According to r²SCAN, intermetallic MnPt$_{2}$Al$_{4}$ [R-3m, no. 166] has an energy above the ground-state hull of 0.0 meV/atom, a crystal binding energy relative to isolated atoms of 5.02 eV per atom, a DOS(E$_{F}$) of 0.24 per eV per atom, an unrenormalised electronic heat capacity coefficient of 3.92 mJ/(mol K²), a density of 8.53 g/cm3 and a formation enthalpy with spin-orbit coupling of -0.880 eV per atom. At the r²SCAN level, C$_{2}$SSbV$_{4}$ [P-6m2, no. 187] shows an energy above the ground-state hull of 126 meV/atom, a crystal binding energy relative to isolated atoms of 5.54 eV per atom, a DOS(E$_{F}$) of 0.61 per eV per atom, an unrenormalised electronic heat capacity coefficient of 11.44 mJ/(mol K²), a density of 6.37 g/cm3 and a formation enthalpy with spin-orbit coupling of -0.610 eV per atom. At the r²SCAN level, CeVOTe2 [C2/m] shows an energy above the ground-state hull of 44 meV/atom, a crystal binding energy relative to isolated atoms of 5.06 eV per atom, a DOS(E$_{F}$) of 0.64 per eV per atom, an unrenormalised electronic heat capacity coefficient of 7.60 mJ/(mol K²), a density of 6.79 g/cm3 and a formation enthalpy with spin-orbit coupling of -1.848 eV per atom. At the r²SCAN level, Ba2Zn2SbAsF2 [P4mm] shows a heat capacity C$_{v}$ at 50 K of 77.6 J/(mol K), a heat capacity C$_{v}$ at 100 K of 142.4 J/(mol K), a heat capacity C$_{v}$ at 200 K of 180.8 J/(mol K), a heat capacity C$_{v}$ at 298 K of 191.2 J/(mol K), a heat capacity C$_{v}$ at 600 K of 197.6 J/(mol K) and a heat capacity C$_{v}$ at 1000 K of 198.4 J/(mol K). At the r²SCAN level, Ca4PtO6 [R-3c] shows a heat capacity C$_{v}$ at 50 K of 29 J/(mol K), a heat capacity C$_{v}$ at 100 K of 94 J/(mol K), a heat capacity C$_{v}$ at 200 K of 182 J/(mol K), a heat capacity C$_{v}$ at 298 K of 222 J/(mol K), a heat capacity C$_{v}$ at 600 K of 258 J/(mol K) and a heat capacity C$_{v}$ at 1000 K of 268 J/(mol K). At the r²SCAN level, intermetallic TaFe$_{2}$Ni$_{9}$ [P4/mmm, no. 123] shows an energy above the ground-state hull of 25 meV/atom, a crystal binding energy relative to isolated atoms of 5.11 eV per atom, a DOS(E$_{F}$) of 0.49 per eV per atom, an unrenormalised electronic heat capacity coefficient of 13.7 mJ/(mol K²), a density of 10.09 g/cm3 and a formation enthalpy with spin-orbit coupling of -0.177 eV per atom. At the PBEsol+DMFT level, Co2Pt5Ni3 [C2/m] shows a Sommerfeld coefficient γ of 112.0 mJ/(mol K²). According to r²SCAN, intermetallic Ag$_{7}$Al [P4/mmm, no. 123] has an energy above the ground-state hull of 25 meV/atom, a crystal binding energy relative to isolated atoms of 2.97 eV per atom, a DOS(E$_{F}$) of 0.27 per eV per atom, an unrenormalised electronic heat capacity coefficient of 5.20 mJ/(mol K²) and a density of 9.56 g/cm3. According to r²SCAN, yttrium bismuth tantalum oxide (YBi$_{2}$TaO$_{8}$) [Cmmm, no. 65] has an energy above the ground-state hull of 118 meV/atom, a crystal binding energy relative to isolated atoms of 5.49 eV per atom, a DOS(E$_{F}$) of 0.23 per eV per atom, an unrenormalised electronic heat capacity coefficient of 6.5 mJ/(mol K²), a density of 7.93 g/cm3 and a formation enthalpy with spin-orbit coupling of -2.128 eV per atom. According to r²SCAN, potassium copper cadmium fluoride (K$_{2}$Cu$_{3}$CdF$_{12}$) [R-3m, no. 166] has an energy above the ground-state hull of 12 meV/atom, a crystal binding energy relative to isolated atoms of 3.58 eV per atom, a DOS(E$_{F}$) of 0.22 per eV per atom, an unrenormalised electronic heat capacity coefficient of 9.2 mJ/(mol K²) and a density of 3.89 g/cm3. At the r²SCAN level, copper vanadium oxide (CuV$_{2}$O$_{6}$) [P-1, no. 2] shows a heat capacity C$_{v}$ at 50 K of 25.2 J/(mol K), a heat capacity C$_{v}$ at 100 K of 66.6 J/(mol K), a heat capacity C$_{v}$ at 200 K of 127.8 J/(mol K), a heat capacity C$_{v}$ at 298 K of 162.0 J/(mol K), a heat capacity C$_{v}$ at 600 K of 202.5 J/(mol K) and a heat capacity C$_{v}$ at 1000 K of 216.0 J/(mol K). Experiment gives CuV2O6 (P-1) a heat capacity of 175.1 J/(mol K) (powder, 320 K, DSC). According to r2SCAN+rVV10, Rb4La3CeSe8 [R-3m, rhombohedral] has a vib. entropy (50 K) of 112 J/(mol K), a vib. entropy (100 K) of 299 J/(mol K), a vib. entropy (200 K) of 546 J/(mol K), a vib. entropy (298 K) of 699 J/(mol K), a vib. entropy (600 K) of 974 J/(mol K) and a vib. entropy (1000 K) of 1178 J/(mol K). At the r²SCAN level, intermetallic Ba$_{3}$LaAu$_{4}$ [Pm, no. 6] shows an energy above the ground-state hull of 30 meV/atom, a crystal binding energy relative to isolated atoms of 3.75 eV per atom, a DOS(E$_{F}$) of 0.72 per eV per atom, an unrenormalised electronic heat capacity coefficient of 13.60 mJ/(mol K²), a density of 8.76 g/cm3 and a formation enthalpy with spin-orbit coupling of -0.788 eV per atom. According to r2SCAN+U, NaVF4 [P21/c] has a heat capacity C$_{v}$ at 50 K of 23.4 J/(mol K), a heat capacity C$_{v}$ at 100 K of 61.2 J/(mol K), a heat capacity C$_{v}$ at 200 K of 105.6 J/(mol K), a heat capacity C$_{v}$ at 298 K of 125.4 J/(mol K), a heat capacity C$_{v}$ at 600 K of 142.8 J/(mol K) and a heat capacity C$_{v}$ at 1000 K of 147.0 J/(mol K). According to r2SCAN+rVV10, calcium cobalt silicide (CaCoSi) [P4/nmm, no. 129] has an energy above the ground-state hull of 19 meV/atom, a crystal binding energy relative to isolated atoms of 4.48 eV per atom, a DOS(E$_{F}$) of 0.48 per eV per atom, an unrenormalised electronic heat capacity coefficient of 3.36 mJ/(mol K²) and a density of 3.75 g/cm3. At the r²SCAN level, intermetallic TaNbCrRu [F-43m, no. 216] shows an energy above the ground-state hull of 59 meV/atom, a crystal binding energy relative to isolated atoms of 6.24 eV per atom, a DOS(E$_{F}$) of 0.32 per eV per atom, an unrenormalised electronic heat capacity coefficient of 3.04 mJ/(mol K²), a density of 11.66 g/cm3 and a formation enthalpy with spin-orbit coupling of -0.208 eV per atom. At the r²SCAN level, hafnium chromium boride (HfCrB$_{4}$) [Pbam, no. 55] shows an energy above the ground-state hull of 24 meV/atom, a crystal binding energy relative to isolated atoms of 6.46 eV per atom, a DOS(E$_{F}$) of 0.27 per eV per atom, an unrenormalised electronic heat capacity coefficient of 3.84 mJ/(mol K²), a density of 8.52 g/cm3 and a formation enthalpy with spin-orbit coupling of -0.685 eV per atom. At the PBEsol+DMFT level, LuNi4Ga [F-43m] shows a Sommerfeld coefficient γ of 15.150 mJ/(mol K²). According to PBEsol+DMFT, intermetallic CoCu$_{6}$Al [R-3m, no. 166] has a Sommerfeld coefficient γ of 65.416 mJ/(mol K²). At the PBEsol+DMFT level, niobium tungsten sulfide (NbWS$_{4}$) [P2/m, no. 10] shows a Sommerfeld coefficient γ of 10.242 mJ/(mol K²). According to PBEsol+DMFT, zinc nickel hydride (ZnNiH$_{3}$) [Pm-3m, no. 221] has a Sommerfeld coefficient γ of 2.925 mJ/(mol K²). According to PBEsol, magnesium silver tin sulfide (MgAg$_{2}$SnS$_{4}$) [I-4, no. 82] has a lowest zone-center optical phonon frequency (negative if imaginary) of 31.11 cm-1, a mean linear expansion coefficient α at 300 K of 3.031 10⁻⁶/K, a thermodynamic Grüneisen parameter γ$_{th}$ at 300 K of 0.338, a C$_{P}$(T = 300 K) of 182.88 J/(mol K) and a 298.15 K entropy of 282.72 J/(mol K). At the PET-OMat, harmonic, on a structure that the potential relaxed and DFT didn't level, copper zirconium oxide (CuZr$_{2}$O$_{5}$) [Cmmm, no. 65] shows an upper-to-lower edge frequency ratio of the lowest phonon band gap (machine-learning potential, 1 if no gap) of 1, a ZPE (MLIP) of 59.8 meV/atom and a vibrational entropy at 298 K by a learned potential of 174.4 J/(mol K). At the PBEsol+DMFT level, intermetallic Co$_{3}$PtNi$_{4}$ [P4/mmm, no. 123] shows a Sommerfeld coefficient γ of 187.60 mJ/(mol K²). According to PBEsol+DMFT, Sc2NiAs [Amm2] (-1% biaxial strain in the (001) plane) has a Sommerfeld coefficient γ of 5.356 mJ/(mol K²). At the r²SCAN level, lanthanum tungsten oxide (La$_{2}$W$_{3}$O$_{12}$) [C2/c, no. 15] shows a heat capacity C$_{v}$ at 50 K of 75 J/(mol K), a heat capacity C$_{v}$ at 100 K of 162 J/(mol K), a heat capacity C$_{v}$ at 200 K of 264 J/(mol K), a heat capacity C$_{v}$ at 298 K of 318 J/(mol K), a heat capacity C$_{v}$ at 600 K of 388 J/(mol K) and a heat capacity C$_{v}$ at 1000 K of 410 J/(mol K). At the PBEsol+DMFT level, Pt2Co3Ni2Al7 [P2/m] (+4.5% shear strain between [010] and [100]) shows a Sommerfeld coefficient γ of 31.39 mJ/(mol K²). According to r2SCAN+U, K2UCl6 [P-1, triclinic] has a vib. entropy (50 K) of 78.3 J/(mol K), a vib. entropy (100 K) of 173.7 J/(mol K), a vib. entropy (200 K) of 304.2 J/(mol K), a vib. entropy (298 K) of 388.8 J/(mol K), a vib. entropy (600 K) of 541.8 J/(mol K) and a vib. entropy (1000 K) of 656.1 J/(mol K). According to r²SCAN, intermetallic Sc$_{3}$Au$_{4}$Zn$_{2}$In$_{2}$ [P-3m1, no. 164] has an energy above the ground-state hull of 52 meV/atom, a crystal binding energy relative to isolated atoms of 3.65 eV per atom, a DOS(E$_{F}$) of 0.52 per eV per atom, an unrenormalised electronic heat capacity coefficient of 13.4 mJ/(mol K²), a density of 9.74 g/cm3 and a formation enthalpy with spin-orbit coupling of -0.634 eV per atom. According to r²SCAN, Ti2Ta4C3Sb3 [C2/c] has an energy above the ground-state hull of 99 meV/atom, a crystal binding energy relative to isolated atoms of 6.51 eV per atom, a DOS(E$_{F}$) of 0.26 per eV per atom, an unrenormalised electronic heat capacity coefficient of 7.4 mJ/(mol K²), a density of 10.88 g/cm3 and a formation enthalpy with spin-orbit coupling of -0.534 eV per atom. According to r²SCAN, intermetallic CaY$_{2}$Mg [P4mm, no. 99] has an energy above the ground-state hull of 56 meV/atom, a crystal binding energy relative to isolated atoms of 3.01 eV per atom, a DOS(E$_{F}$) of 0.85 per eV per atom, an unrenormalised electronic heat capacity coefficient of 8.04 mJ/(mol K²) and a density of 3.06 g/cm3. At the PBEsol+DMFT level, intermetallic MgNi$_{2}$In [P4/mmm, no. 123] shows a Sommerfeld coefficient γ of 6.308 mJ/(mol K²).